Calculated properties

Q: What does PET-MAD-S 1.6 (machine-learned potential) give for SrCa₃Ag₆Ge₂ (R3m, #160)?
A: The volume is 22.0 Å³/atom.

Q: What does r²SCAN+U give for RbBa₂VF₈ (P2/m, #10)?
A: The volume is 17.7 Å³/atom.

Q: What does mBEEF give for YAg (Pm-3m)?
A: The volume is 24.0 Å³/atom.
Experimentally, it has a volume of 23.52 Å³/atom (diffraction).

Task: estimate the DFT (LDA) result for RbAuSeSO₈ (P1, #1).
Answer: volume 14.2 Å³/atom

Task: estimate the r²SCAN0 result for K₂HfF₆ (P3̄m1, #164).
Answer: volume 15.5 Å³/atom

Q: What does DFT-r2SCAN give for Ag₂GeTe₂S (Cmc2₁, #36) (at 2 GPa)?
A: The volume is 26.9 Å³/atom.

Q: What does DFT-r2SCAN give for Ga₃AlNSb₃ (Pmm2, #25)?
A: The volume is 23.7 Å³/atom.

Task: estimate the DFT-r2SCAN result for In₁₂Sn₃Bi (P4/mmm, #123).
Answer: volume 27.2 Å³/atom

Task: estimate the DFT-r2SCAN result for TiTaGeC (P-6m2).
Answer: volume 13.7 Å³/atom

Q: What does DFT-r2SCAN give for TiFeRh2 (Fm-3m)?
A: The volume is 13.9 Å³/atom.

Q: What does DFT-HSE06 give for Mg₃MoP₄ (Pmn2₁, #31) (+1% uniaxial strain along [100])?
A: The volume is 23.6 Å³/atom.

Task: estimate the DFT-r2SCAN result for FeCoB (Ima2, #46).
Answer: volume 8.8 Å³/atom